Task: estimate the DFT (PBEsol) result for ordered TaW0.5Mo0.5 [P4mm] (remark: without LO-TO splitting).
Answer: highest-frequency Γ mode without LO–TO splitting 249 cm⁻¹

Q: What does the RPA on formation and cohesion (on r2SCAN's orbitals) give for La3SnTe2 [P-3m1] (remark: from white Sn)?
A: The ACFDT-RPA formation energy is -1.45 eV per atom.

Task: estimate the DFT (r2SCAN) result for SmMnSbO [P4/nmm].
Answer: net magnetic moment excluding 4f moments 0.00 μB per formula unit

Q: What does DFT (r2SCAN) give for a film of LaSi on GaSb(110)?
A: The interfacial energy γ is -0.893 J m⁻².

Q: What does r2SCANh give for GaIrWO6 [P4_2nm]?
A: The formation energy from the elements is -1.8 eV per atom.

Task: estimate the r2SCAN+rVV10 result for Zr4Al2S [Amm2].
Answer: magnetic moment per atom 0.0 μ_B/atom

Task: estimate the r2SCAN+rVV10 with HSE06 band edges result for Sr3SiO(010) [Pnma] covered by Mo2C(111) [Pbcn] (remark: this method failed a lab check: a barrier's change between two metals on one substrate).
Answer: n-SBH 0.63 eV and p-SBH 0.05 eV

Q: What does DFT (r2SCAN) give for Al4SiC4 [Pnma]?
A: The theoretical energy band gap is 1.6 eV.
Experiment gives Al4SiC4 (hexagonal wurtzite-type Al4SiC4, P63mc) a band gap of 2.5 eV (phase modulated spectroscopic ellipsometry).